Calculated properties

## orthorhombic Sc2Mo3O12, H interstitial
r2SCAN with HSE06 band edges results
(+/0) charge transition level above the VBM: 4.16 eV
(+/0) charge transition level below the CBM: 0.99 eV
(0/−) charge transition level above the VBM: 4.84 eV
(0/−) charge transition level below the CBM: 0.30 eV

## C9H11ClN2O (space group #2)
r2SCAN+rVV10 results
elastic constant C45: -1.6 GPa
elastic constant C46: 0.6 GPa
elastic constant C56: -1.0 GPa

## Sr2PtH4 (space group #139), under biaxial strain of +1% in the (001) plane
HSE results
min. optical phonon freq. at Γ (imag. as negative): 78.76 1/cm

## GaS (space group #166)
PET-OMat-S+D3(BJ) (machine-learned potential) results
V/N: 21 Å3/atom
measured: GaS (P63/mmc): volume = 21.57 Å³/atom (diffraction)

## hcp Ar (space group P63/mmc)
HSE06+D3 results
ρ: 1.560 g/cm3
avg. NN distance rNN: 3.918 Å
lattice parameter a: 3.918 Å
average Ar-site bond length (12 nearest neighbors): 3.918 Å
measured: a = 3.76, c = 6.141 Å (hcp, below -189.40 C); Ar (fcc, Fm-3m): density = 1.771 g/cm³ (0 K)

## Sc4FeSb (space group #15)
r²SCAN results
Sc 3d PDOS at EF (states/eV/Sc atom): 0.56
Fe 3d PDOS at EF (states/eV/Fe atom): 0.43
Sb 5s PDOS at EF (states/eV/Sb atom): 0.010
Sb 5p PDOS at EF (states/eV/Sb atom): 0.092

## K2CuH2F8 (space group P21/c)
r²SCAN results
ratio of bulk modulus to shear modulus: 1.67
longitudinal wave speed cL: 3.48 km/s
vt: 2.01 km/s
mean sound speed: 2.23 km/s
Debye temperature θD: 280 K
minimum lattice thermal conductivity κ_min: 0.74 W/m-K

## C10H10Br4N2Pt (space group C2/m), +4.5% shear strain between [001] and [010]
RS-DDH+SOC results
calculated energy band gap: 2.4 eV

## LaCu2GaGe (space group #107)
r2SCAN+SOC results
electronic DOS in a window of about ±0.2 eV centered on the Fermi energy: 0.362 states/eV per atom

## LaFeCoAs2 (space group #119)
r²SCAN results
average atomic basin volume of lanthanum from Bader analysis: 22.3 Å3
average atomic basin volume of iron from Bader analysis: 12.4 Å3
average atomic basin volume of cobalt from Bader analysis: 13.0 Å3
average atomic basin volume of arsenic from Bader analysis: 21.9 Å3

## Ca4Al2Si2O11 (space group #5)
the RPA on formation and cohesion (on r2SCAN's orbitals) results
E_coh (RPA): 5.89 eV per atom
E_f (RPA): -3.33 eV per atom

## CsNa3P4O12·4H2O (space group #44), hole carriers
r2SCAN with spin–orbit coupling results
remark: The holes are so heavy that they may hop rather than move in bands, which the calculation assumes
Seebeck coefficient at room temperature and a carrier concentration of 1e+18 cm⁻³: 762 μV K⁻¹
Seebeck coefficient at room temperature and a carrier concentration of 1e+19 cm⁻³: 563 μV K⁻¹
Seebeck coefficient at room temperature and a carrier concentration of 1e+20 cm⁻³: 364 μV K⁻¹
Seebeck coefficient at room temperature and a carrier concentration of 1e+21 cm⁻³: 155 μV K⁻¹

## Na2NpHfS4 (space group #10)
r²SCAN results
ΔEf: -1.8 eV per atom

## ScPt2Ge (space group #63)
r²SCAN results
color coordinate L*: 76
CIELAB a*: 0.00
CIE b*: -1
chroma in the CIE L*a*b* colour space: 1

## Ca2NbMoO6 (space group #12)
r²SCAN results
Weiss constant θ: -325 K

## La5Rh15B4 (space group #123)
r²SCAN results
electronic DOS at the Fermi energy: 0.76 per eV per atom